Calculated properties

According to PBE, V₂Pt (space group P4/nmm) has a calculated band gap of 0.00 eV.
At the r2SCAN level, Pb₄SnSe₅(112̄0) (space group R3̄m) (film 6.4 angstroms in thickness) shows a calculated band gap of 0.00 eV.
At the GLLB-SC level, KTaO3 (space group Pm-3m) (-3% uniaxial strain along [001]) shows a calculated band gap of 4.44 eV. In experiments on unstrained KTaO3 (Pm-3m), the band gap is 3.6 eV (powder, diffuse reflectance absorption spectroscopy).
According to HSE06, potassium nitrate phase II has a calculated band gap of 5.00 eV.